Calculations on the Co<sub>Al</sub><sup>×</sup> defect (next to 9 Al and 3 Co) in Co-Cu-Al compound CoCu<sub>2</sub>Al<sub>3</sub> (No. 156) (supercell size: 54 atoms) with PBEsol yield a near-Fermi-level density of states (DOS, window half-width ≈ 0.4 eV) of 0.527 states/eV per atom, an electron spin polarization in an energy window around E<sub>F</sub> of -11.11 %, a net magnetic moment of the simulation cell (spin only) of 4.493 μ_B and a largest on-site spin moment of 0.668 μ_B.
Calculations on holes in Li<sub>6</sub>Si<sub>2</sub>O<sub>7</sub> (No. 113) with HSE06 + SOC (remark: The holes are so heavy that they may hop rather than move in bands, which the calculation assumes) yield a maximum power factor per unit relaxation time (PF/τ) at 300 K of 11 ×10¹⁰ W/(m K² s), a maximum power factor per unit relaxation time (PF/τ) at 600 K of 14 ×10¹⁰ W/(m K² s) and a maximum power factor per unit relaxation time (PF/τ) at 900 K of 14 ×10¹⁰ W/(m K² s).
Calculations on Rb<sub>5</sub>BiO<sub>4</sub>F<sub>2</sub> (No. 38) with r²SCAN+rVV10 yield an effective electron mass in the b direction of 0.81 m_0, an electron effective mass along c of 0.86 m_0 and an a-axis electron effective mass of 1.1 m_0.
Calculations on the 119Sn Mössbauer effect in ordered Mg<sub>0.5</sub>Hg<sub>0.5</sub>SnP<sub>2</sub> (No. 82) with r²SCAN+rVV10 yield a ⟨δ⟩ relative to CaSnO<sub>3</sub> or SnO<sub>2</sub> of 1.61 mm/s.
Calculations on lithium manganese rhodium oxide (Li<sub>3</sub>MnRhO<sub>6</sub>) (No. 5) with r²SCAN+U yield a m*<sub>DOS</sub> (electrons) of 8.6 m_0, a N<sub>c</sub> at 300 K of 6.4e+20 cm^-3, a separation between the lowest conduction band and the next one of the same spin of 0.08 eV, an exchange splitting between the conduction band minima of the two spin channels of 2.34 eV, a valence-band hole effective mass of 3.8 m_0 and a density of states effective mass of holes of 6.1 m_0.
With PET-OMat-S (machine-learned potential), we obtain for the Pd-Ga compound PdGa (No. 221) an atomic volume of 15.1 Å3/atom. In experiments on PdGa (P213), the volume is 14.68 Å³/atom (295 K, diffraction).
Calculations on NaCuAsO4 (P21/c) with r2SCAN yield a conduction-band effective mass of 19.00 m_0.
Calculations on calcium fluoride (CaF<sub>2</sub>) (No. 123) with an optimally tuned hybrid (PBE-based) yield a theoretical difference between the minimum direct gap and the fundamental gap with the optimally tuned hybrid functional of 0.59 eV, an optimally tuned α<sub>SR</sub> of 44.7 % and a spatial spread of the Wannier orbital on which the hybrid functional is tuned of 0.58 Å².